{"formula": "NbPd14In", "sg": "P4/mmm, #123", "xc": "r2SCAN", "interband ε2 (0.5 eV)": 86, "interband ε2 (0.75 eV)": 64, "interband ε2 (1 eV)": 47, "interband ε2 (1.25 eV)": 45, "interband ε2 (1.5 eV)": 46, "interband ε2 (2 eV)": 25}
{"formula": "Ti3Nb3Si2", "sg": "R32, #155", "xc": "r2SCAN", "remark": "metallic, and in good metals electrons carry most of the heat", "bulk over shear modulus": 2.47, "longitudinal sound speed [km/s]": 6.32, "transverse sound speed [km/s]": 3.24, "mean sound speed [km/s]": 3.63, "Debye temperature [K]": 428, "minimum lattice thermal conductivity [W/(m K)]": 1.1}
{"formula": "LuMo3", "sg": "P4/nmm, #129", "xc": "r2SCAN", "volume [Å³ per atom]": 18.3}
{"formula": "B19 TiPd", "sg": "Pmma", "xc": "PBEsol", "lattice constant a [Å]": 4.526, "lattice constant b [Å]": 2.761, "lattice constant c [Å]": 4.836, "density [g/cm³]": 8.479, "mean distance to the nearest neighbour [Å]": 2.705, "mean distance from Pd to its 12 nearest neighbours [Å]": 2.773, "experiment": "a = 4.55 Å (powder, X-ray diffraction, on the paper's own axes)"}
{"formula": "film of rhombohedral AlF3(01-12) on SiO2(001) (P41212)", "xc": "r2SCAN+rVV10", "shortest distance across [Å]": 1.67, "interface dipole [eV]": 1.02}
{"formula": "CsLiTeSe", "sg": "P3m1, #156", "xc": "HSE06", "calculated band gap [eV]": 1.03}
{"formula": "Ti4GeN3", "sg": "P63/mmc, #194", "xc": "PBEsol", "bulk modulus [GPa]": 226}
{"formula": "Tl2CeNpO6", "sg": "Fm-3m, #225", "xc": "r2SCAN+U", "nearest neighbours (Np–O) [Å]": 2.07, "nearest neighbours (Ce–O) [Å]": 2.26, "nearest neighbours (Tl–O) [Å]": 3.07}